DFT results

[PBEsol] Mg2V2O7 [P-1], -3% biaxial strain in the (001) plane: volume = 11.7 Å³/atom [expt.: unstrained Mg2V2O7 (P-1): volume = 12.13 Å³/atom (diffraction)]
[r²SCAN with HSE06 band edges] Zn2SrAs2 [P-3m1], Zn_Sr, in the growth that favours it most (remark: further charges may be stable): formation energy with Fermi level at valence band top (charge 0) = 0.61 eV, formation energy with Fermi level at valence band top (charge -1) = 1.63 eV, formation energy with Fermi level at valence band top (charge -2) = 2.62 eV
[r²SCAN+U] FeKPO4 [P2_1/c]: magnetic moment = 0.00 μB/atom
[HSE06] GaInAg2Te4 [I-4], (001) surface plane, half a plane of Te termination above AgIn, from the bulk band edges: surface electron affinity = 3.76 eV
[r2SCAN] Cu3PtZr4 [Pmm2]: resistivity times mean free path along worst axis = 51.8 ×10⁻¹⁶ Ω m²
[HSE06] L21 AlCu2Ti, +2% biaxial strain in the (110) plane: lowest optical phonon at the zone centre (negative if imaginary) = 128.8 cm⁻¹
[r2SCAN] Ta3Tl [P4/mmm], at 4.5 GPa: change in volume = -2.505 %
[r2SCAN] CeThS4 [P4/mmm]: shear modulus = 27.9 GPa, Young's modulus = 75.5 GPa, Poisson ratio = 0.36, density = 5.72 g/cm³, hydrostatic bulk modulus = 87.2 GPa, universal anisotropy index = 1.7
[r2SCAN] YFeIr [Imma]: plasma frequency = 3.87 eV, rms Fermi velocity = 4.26 ×10⁵ m/s, resistivity times mean free path = 15.0 ×10⁻¹⁶ Ω m², lowest plasma frequency = 3.78 eV, highest plasma frequency = 4.00 eV, resistivity times mean free path along best axis = 13.6 ×10⁻¹⁶ Ω m²
[r²SCAN+rVV10] Dy4BIBr4 [C2/m]: states at Fermi level with spin-orbit coupling = 0.38 per eV per atom
[r2SCAN] CaLaGa3OS6 [P21]: elastic constant (C11) = 110 GPa, elastic constant (C12) = 32.7 GPa, elastic constant (C13) = 32.2 GPa, elastic constant (C22) = 108 GPa, elastic constant (C23) = 47.8 GPa, elastic constant (C33) = 107 GPa
[r2SCAN] Sr2Pt3ZnSn4 [P-4m2]: permittivity at 633 nm (ε1) = -5.5, permittivity at 633 nm (ε2) = 16
[LDA] CrTa4NbC6 [P2/m] (remark: doubtful: it includes the strain energy of another functional's geometry): formation energy = -0.45 eV/atom
[r²SCAN+rVV10] K3InBi2 [Ibam]: mean Bader basin volume (K) = 26.8 Å³, mean Bader basin volume (In) = 27.9 Å³, mean Bader basin volume (Bi) = 67.6 Å³
[r2SCAN] Zn2Ba2AsPO [Cm]: rms displacement along one axis (O, 0 K) = 6.6 pm, rms displacement along one axis (O, 300 K) = 10.5 pm, rms displacement along one axis (P, 0 K) = 5.2 pm, rms displacement along one axis (P, 300 K) = 9.1 pm, rms displacement along one axis (Zn, 0 K) = 4.6 pm, rms displacement along one axis (Zn, 300 K) = 9.9 pm
[r²SCAN with HSE06 band edges] theta-Al2O3, Be_Al, site 4i at 0.09 0 0.3 (remark: further charges may be stable): emission width at 300 K (electron capture at charge 0) = 0.84 eV